Computed values

We ran r2SCAN+U on LiCuO in #139 and found that its atomic volume is 11.2 Å^3/atom. As measured, it has a volume of 11.50 Å³/atom (diffraction).

When RbLa₂F₇ in #2 is calculated with DFT (PBE), the calculated bandgap is 6.20 eV.

When Heusler ScPd2In in Fm-3m is calculated with DFT (PBEsol), the bulk elastic modulus is 137 GPa.

When WTi₂VS₈ in #35 is calculated with TPSS, the calculated bandgap is 0.00 eV.

When RbInSn₂Se₆ in #1 is calculated with r2SCAN meta-GGA, the ρ is 4.63 g/cc, the ΔE vs. competing phases is 0 meV atom⁻¹ and the cohesive energy (E_coh) is 3.20 eV/atom. As measured, RbInSn2Se6 (trigonal) has a density of 4.832 g/cm³ (single crystal, calculated from X-ray cell).

We ran DFT (PBEsol) on Na₂PtH₄ in #139 (+1% biaxial strain in the (001) plane) and found that its strain perpendicular to the (001) plane is -0.536 %.

We ran r2SCAN meta-GGA on CsGdPt6B2 in P6/mmm and found that its ΔH_f is -0.56 eV/atom.

When beta-Al2TiO5 in Cmcm is calculated with r2SCAN+rVV10 (remark: with a line 100% as strong at 188 cm⁻¹), the wavenumber of the most intense Raman band in the 120–400 cm⁻¹ region is 321 cm⁻¹.

We ran HSE06 hybrid DFT on TlCaI3 in Pm-3m and found that its calculated bandgap is 3.41 eV.

When a (112̄0) slab of α-germanium telluride (4.2 Å film) is calculated with HSE06 hybrid DFT, the calculated bandgap is 0.98 eV. When bulk GeTe (R3m) is measured, the optical gap is 0.5 eV.

We ran r2SCAN+rVV10 on K₅ThP₃ in #12 and found that its ΔH_f is -0.66 eV/atom.

We ran r2SCAN meta-GGA on NaAu(IO3)4 in C2 and found that its STH binding energy is 0.71 eV and its energy of the self-trapped hole level above the valence band maximum is 2.02 eV.

We ran r2SCAN+D4 on As2O3 in Cc and found that its ρ is 4.08 g/cc and its ΔE vs. competing phases is 7 meV atom⁻¹. Experimentally, As2O3 (phase not stated) has a density of 3.865 g/cm³ (289 K, specific gravity 60/60 F).

We ran DFT (PBEsol) on TiAgCuAl in #99 and found that its ΔH_f is -0.17 eV/atom.

We ran r2SCAN+rVV10 on NaInZr2O6 in R-3 and found that its ΔH_f is -2.86 eV/atom.

When CsRbAgF6 in I-4m2 is calculated with r2SCANh, the atomic volume is 19.2 Å^3/atom.

We ran r2SCAN meta-GGA on ScGaGeSiO₇ in #1 (-2% biaxial strain in the (001) plane) and found that its static k value is 11.4.

When a sheet of ZrTiN2I2 in Pmm2 (2 layers) is calculated with MACE-MPA-0+D3(BJ) (machine-learned potential), the cleavage energy E_cl is 0.31 J/m².

We ran r2SCAN meta-GGA on Li₁₇PO₇ in #107 and found that its ρ is 1.93 g/cc, its ΔE vs. competing phases is 174 meV atom⁻¹ and its cohesive energy (E_coh) is 3.62 eV/atom.

We ran DFT (PBEsol) on WMoCSi in P3m1 and found that its lowest zone-centre optic mode frequency (negative when imaginary) is 169.2 cm⁻¹, its ab-plane electron-phonon resistivity at 300 K is 26.64 μΩ cm, its 300 K lattice-scattering resistivity along c is 13.70 μΩ cm, its electron-phonon coupling strength λ is 0.312 and its average distance an electron travels between collisions at 300 K is 8.006 nm.

We ran r2SCAN meta-GGA on GdReO4Cl2 in C2/m (remark: the magnetic order is undecided) and found that its magnetization M is 0.88 μB per atom.

We ran r2SCAN meta-GGA on Ir₂B₃ in #166 and found that its ρ is 13.57 g/cc, its ΔE vs. competing phases is 70 meV atom⁻¹, its cohesive energy (E_coh) is 6.70 eV/atom and its DOS at the Fermi level is 0.11 per eV per atom.

When LiPaO₃ in #161 (window: 120 400) is calculated with DFT (PBEsol), the wavenumber of the most intense Raman band in the 120–400 cm⁻¹ region is 307 cm⁻¹, the absolute Raman efficiency of the dominant line in the 120–400 cm⁻¹ window is 254.1 10⁻⁹ per cm and steradian, the total Raman scattering efficiency in the 120–400 cm⁻¹ range (excluding LO modes) is 295.7 10⁻⁹ per cm and steradian, the area of the most intense Raman band in the 120–400 cm⁻¹ range as a percentage of the full-spectrum area is 47 % and the maximum phonon frequency ω_max at the Gamma point (no NAC) is 746 cm⁻¹.

We ran r2SCAN+rVV10 on CsBr (cesium bromide) in #216 and found that its atomic volume is 65.9 Å^3/atom.